{"formula": "Ba4 Ga3 Si1", "sg": "#25", "xc": "MACE-MPA-0 (machine-learned potential)", "bulk modulus B [GPa]": 22}
{"formula": "Ni2 Sb1 Zr2", "sg": "#127", "xc": "r²SCAN", "bulk modulus B [GPa]": 146}
{"formula": "Al3 Sc2 V1", "sg": "#166", "xc": "r²SCAN", "bulk modulus B [GPa]": 95}
{"formula": "Be1 Co1 Li1 Si1", "sg": "#216", "xc": "r²SCAN", "bulk modulus B [GPa]": 145}
{"formula": "Ge1 Ni1 Zr1", "sg": "#62", "xc": "r²SCAN", "bulk modulus B [GPa]": 163}
{"formula": "Ag1 Ba2 In3", "sg": "#8", "xc": "r²SCAN", "bulk modulus B [GPa]": 34}
{"formula": "Mo1 Nb1 Si6 W1", "sg": "#42", "xc": "GGA-PBEsol", "bulk modulus B [GPa]": 210}
{"formula": "Au2 Pd1 Zn1", "sg": "#123", "xc": "MACE-MPA-0 (machine-learned potential)", "bulk modulus B [GPa]": 128}
{"formula": "orthorhombic LaGaO3", "experiment": "bulk modulus 165 GPa (second-order Birch-Murnaghan fit to published V-P data)", "xc": "r²SCAN", "bulk modulus B [GPa]": 180}
{"formula": "Be4 Ni1 O5", "sg": "#160", "xc": "r²SCAN", "bulk modulus B [GPa]": 207}
{"formula": "Al2 Dy1 Ni1", "sg": "#63", "xc": "r²SCAN", "bulk modulus B [GPa]": 99}
{"formula": "stannite Cu2HgSiTe4", "xc": "r²SCAN", "bulk modulus B [GPa]": 54}
{"formula": "C15H12ClNO2", "sg": "#5", "xc": "r2SCAN+rVV10", "bulk modulus B [GPa]": 12}
{"formula": "NiRh3Ga", "sg": "Cmcm", "xc": "r²SCAN", "bulk modulus B [GPa]": 229}
{"formula": "B1 Mn2 Tc1", "sg": "#82", "xc": "r²SCAN", "bulk modulus B [GPa]": 158}
{"formula": "tetragonal CeVO4", "sg": "#141", "experiment": "bulk modulus 125 GPa (zircon, powder, 300 K, high-pressure synchrotron XRD)", "xc": "BLYP, Reuss's bound, as under hydrostatic pressure", "bulk modulus B [GPa]": 84}
{"formula": "S38 Ta6 Ti1 V12 W1", "sg": "#1", "xc": "r²SCAN", "bulk modulus B [GPa]": 38}
{"formula": "Ba1 Cl1 P1 Sr1", "sg": "#160", "xc": "PET-MAD-S 1.6 (machine-learned potential)", "bulk modulus B [GPa]": 28}
{"formula": "B4 Mo1 Ti3", "sg": "#38", "xc": "r²SCAN", "bulk modulus B [GPa]": 244}
{"formula": "Ni1 Pd1 Sn4", "sg": "#123", "xc": "r²SCAN", "bulk modulus B [GPa]": 92}
{"formula": "BiGeTe3", "sg": "C2/m", "xc": "r2SCAN+rVV10", "bulk modulus B [GPa]": 23}
{"formula": "TiPdCuIn", "sg": "F-43m", "xc": "r²SCAN", "bulk modulus B [GPa]": 146}
{"formula": "Ba2 O1", "sg": "#129", "xc": "r²SCAN", "bulk modulus B [GPa]": 19}
{"formula": "marcasite LiO2", "sg": "Pnnm", "xc": "r²SCAN", "bulk modulus B [GPa]": 54}